Calculated properties

| compound | space group | system | theory | remark | result | experiment |
|---|---|---|---|---|---|---|
| LaNi | #63 | - | PBE | - | theoretical density 7.11 g/cm^3; ΔE vs. competing phases -28 meV/atom; energy of cohesion 4.82 eV per atom; DOS at the Fermi level 0.81 per eV per atom | - |
| BaSrSb(112) surface | #139 | - | r2SCAN+rVV10 | - | surface energy γ 0.62 J/m2 | - |
| Mn3GeC | #221 | - | r²SCAN | - | theoretical density 6.48 g/cm^3; ΔE vs. competing phases 40 meV/atom; energy of cohesion 4.33 eV per atom; DOS at the Fermi level 0.67 per eV per atom | - |
| Sr2ZnN2 | #139 | - | PBEsol | - | C33 184.0 GPa; C44 22.40 GPa; isotropic Poisson ratio (VRH) 0.280; polycrystalline longitudinal sound velocity 5.056 km/s; polycrystalline transverse sound velocity 2.794 km/s; elastic-constant Debye temperature T_D 350.6 K | - |
| YAlWO6 | #149 | - | r²SCAN | - | Debye velocity v_D 3.96 km/s; max. P-wave velocity V_P over all directions 7.50 km/s; lowest elastic wave velocity along any direction 2.99 km/s; longitudinal acoustic impedance of the polycrystalline aggregate 41.5 MRayl; minimum lattice thermal conductivity at 300 K (Cahill model) 1.22 W/mK | - |
| VO(OH) | #36 | - | PBE | - | magnetization M 0.00 Bohr magnetons per atom | - |
| TlBaLaBr6 | #174 | - | HSE06 | - | calculated E_g^dir 4.65 eV | - |
| Zr5F16 | #126 | - | r²SCAN | without LO-TO splitting | highest Γ-point phonon frequency 574 1/cm | - |
| BN | #216 | external pressure of 2 GPa | PBE+D3 | - | cell volume per atom 5.9 Å3/atom | BN (F-43m) at ambient pressure: volume 5.91 Å³/atom (diffraction) |
| NbHTe2 | P63/mmc | - | r2SCAN+rVV10 | - | calculated energy gap 1.21 eV | - |
| KClO4 | I41/a | - | PBE | - | formation enthalpy -0.62 eV per atom | KClO4 (Pnma): formation enthalpy -433 kJ/mol (298 K) |
| PbSb2O6 | P-31m | at 6 GPa | GLLB-SC | - | calculated direct gap E_g,dir 3.566 eV | - |